1. AgRhS2 (R3m): DFT-r2SCAN atomic volume 18.2 Å3/atom
2. aluminum phosphate (AlPO4) (C222): DFT-HSE06 atomic volume 22.6 Å3/atom; vs measured: AlPO4 (P3121): volume = 12.89 Å³/atom (diffraction)
3. half-Heusler TiNiSi: PET-OMat-S (machine-learned potential) G_H 90.33 GPa, Young's modulus E in the Hill approximation 222.8 GPa, elastic tensor component C11 256.9 GPa, elastic tensor component C12 80.47 GPa, elastic tensor component C44 91.76 GPa, ν_VRH 0.233
4. hexagonal molybdenum phosphide, pressure: 6 GPa: vdW-DF-C09 DOS near E_F (about ±0.2 eV) 0.367 states/eV per atom, mean magnitude of the group velocity on the Fermi surface 6.525 10⁵ m/s
5. CrRuP4 (P2/m): DFT-r2SCAN ρ_calc 5.19 g cm⁻³, E_hull (compound itself excluded from the hull) 69 meV/atom, cohesion energy 4.41 eV/atom
6. Cs2Ag2TiTe4 (P42/mcm), ISPIN = 1: DFT-PBE atomic volume 37.3 Å3/atom
7. SrAuP (P63/mmc): HSEsol atomic volume 22.4 Å3/atom
8. LiNi4ZnGe2 (P4/mmm): DFT-r2SCAN ρ_calc 8.17 g cm⁻³, cohesion energy 3.95 eV/atom, density of states at the Fermi energy 0.53 per eV per atom
9. LiAg2Al (Fm-3m): DFT-PBEsol bulk modulus B_0 87 GPa
10. ZrBeB (P63/mmc): PBEsol with the coupling to phonons electronic heat capacity coefficient γ_el 3.87 mJ/(mol K²)
11. NaAlSi3O8 (P-1): DFT-HSE06 heat of formation -2.90 eV/atom; vs measured: formation enthalpy = -3935.1 kJ/mol (low albite, 298 K, from the elements, adjusted for consistency with phase equilibria)
12. (NH4)2B4O7 (Fdd2): DFT-HSE06 theoretical lowest direct bandgap 6.30 eV
13. fluorite silica: DFT-PBE ρ_calc 4.15 g cm⁻³, E_hull (compound itself excluded from the hull) 1279 meV/atom, cohesion energy 5.11 eV/atom; vs measured: SiO2 (amorphous): cohesive energy = 6.3967 eV per atom (298 K, enthalpy of atomisation from thermochemical data); SiO2 (hexagonal): density = 2650 kg/m³ (298 K)
14. Ni2Al2Si (P-3m1): DFT-PBE shear modulus μ 89.7 GPa, elastic modulus 224 GPa
15. copper(I) iodide (CuI) (P3m1), two-dimensional (2D) nanosheet, 2-layer: PBE+D3(BJ) cleaving energy 0.34 J m-2
16. VSiF6 (Fm-3m): DFT-HSE06 theoretical lowest direct bandgap 4.80 eV
17. Ba2Ti2O5 (P4/mmm): DFT-r2SCAN ρ_calc 5.78 g cm⁻³, E_hull (compound itself excluded from the hull) 49 meV/atom, cohesion energy 6.21 eV/atom, density of states at the Fermi energy 0.19 per eV per atom
18. BaAu2 (P6/mmm): DFT-r2SCAN electron-phonon resistivity at 300 K 18.6 uOhm cm
19. CsLuCl4 (P2/c): r2SCAN+rVV10 ρ_calc 3.62 g cm⁻³, E_hull (compound itself excluded from the hull) 67 meV/atom, cohesion energy 4.31 eV/atom
20. KNaP3 (Fmmm): r2SCAN+rVV10 bulk modulus B_0 25 GPa
21. Cu2SeS (P3m1): DFT-r2SCAN magnetization M 0.00 μB per atom
22. RuNiAl2 (P4/mmm), on the lattice of RuNiSi2: PET-OMat-S (machine-learned potential) lowest zone-center optical phonon frequency (negative if imaginary) 183.7 cm⁻¹
23. TiB12 (Fm-3m): DFT-r2SCAN ρ_calc 2.98 g cm⁻³, E_hull (compound itself excluded from the hull) 159 meV/atom, cohesion energy 6.17 eV/atom, density of states at the Fermi energy 0.13 per eV per atom
24. rock-salt YSe (Fm-3m): DFT-PBEsol DOS near E_F (about ±0.2 eV) 0.494 states/eV per atom, mean magnitude of the group velocity on the Fermi surface 8.503 10⁵ m/s, G_H 34.54 GPa, Young's modulus E in the Hill approximation 91.57 GPa, elastic tensor component C11 218.0 GPa, elastic tensor component C12 22.30 GPa